Crystal & Space group & Case & experiment & Functional & Result \\
\hline
TiHfCN & P4/mmm & - & TiHfCN (alloy, Fm-3m): Poisson's ratio 0.21 (sound velocity) & r2SCAN & elastic constant C13 113.5 GPa; elastic constant C33 536.5 GPa; elastic constant C44 184.9 GPa; Poisson's ratio (Hill average) 0.199; longitudinal speed of sound in a polycrystal 7.519 km/s; transverse speed of sound in a polycrystal 4.608 km/s \\
Si: silicon with 1 B and 1 C added, in charge state +1, structure 2ae84d & - & - & - & r2SCAN & energy from the start -2.45 eV \\
AgCuSn₃ & P3m1 & - & - & SevenNet-l3i5 (machine-learned potential) & shear modulus (Hill average) 7.78 GPa; Young's modulus (Hill average) 22.32 GPa; elastic constant C11 70.90 GPa; elastic constant C12 55.22 GPa; elastic constant C13 49.61 GPa; elastic constant C33 61.50 GPa \\
YCu₂HgP₂ & P3̄m1 & - & - & r2SCAN & net magnetic moment 0.00 μB/atom \\
L-antimony(III) oxyfluoride & - & - & - & rev-vdW-DF2 & net magnetic moment 0.00 μB/atom \\
vanadium(IV) oxychloride & Imm2 & - & - & r2SCAN+U & calculated least direct gap 2.33 eV \\
CaCdF4 & P4/mmm & - & - & r2SCAN & density 4.78 g/cm³; energy above competing phases 2 meV/atom \\
NaCl-type tin arsenide & - & - & - & r2SCAN & net magnetic moment 0.00 μB/atom \\
titanium monoboride & Cmcm & - & - & r2SCAN & lowest plasma frequency of any direction 3.40 eV; highest plasma frequency of any direction 6.37 eV; root-mean-square Fermi velocity 4.42 10⁵ m/s; resistivity times mean free path 10.0 10⁻¹⁶ Ω m²; resistivity times mean free path, along the best axis 5.5 10⁻¹⁶ Ω m²; resistivity times mean free path, along the worst axis 19.2 10⁻¹⁶ Ω m² \\
RbTa₂Se₄ & P6̄m2 & - & - & PBE & density 6.73 g/cm³; energy above competing phases -133 meV/atom; cohesive energy 4.92 eV/atom; states at Fermi level 0.37 per eV per atom \\
LiBC & P63/mmc & at 6 GPa & LiBC (hexagonal layered, ordered B-C layers, P63/mmc) at ambient pressure: a = 2.751, c = 7.055 Å (300 K, x-ray powder diffraction) & PBEsol & lattice constant a 2.720 Å; lattice constant c 6.751 Å; density 2.285 g/cm³; mean distance to the nearest neighbour 1.815 Å; shortest distance from Li to its first shell of neighbours 2.305 Å; longest distance from Li to its first shell of neighbours 2.305 Å \\
Ca2NBr & R-3m & - & - & r2SCAN+rVV10 & density-of-states mass of the electrons 1.40 mₑ; electron mass in the lightest direction 0.57 mₑ; electron mass in the heaviest direction 0.62 mₑ; electrons' distance to the next band at their edge 1.52 eV; density-of-states mass of the holes 19.78 mₑ; hole mass in the lightest direction 4.14 mₑ \\
Ba–O in Al2Ga33In1N36 & - & - & - & VASP (HSE06 on PBE+U geometries) & level above the valence edge 0.8968 eV; luminescence energy 1.89 eV; radiative electron capture coefficient 0.898 10⁻¹³ cm³/s \\
Cu3O4 & P21/c & - & - & PBE & density 5.52 g/cm³; cohesive energy 3.78 eV/atom; states at Fermi level 0.44 per eV per atom \\
Ta₃Ru₈Al & R3m & - & - & r2SCAN & formation energy -0.03 eV/atom \\
NbIr3 & Pm-3m & - & - & PET-OMAD-S (machine-learned potential) & bulk modulus 304 GPa \\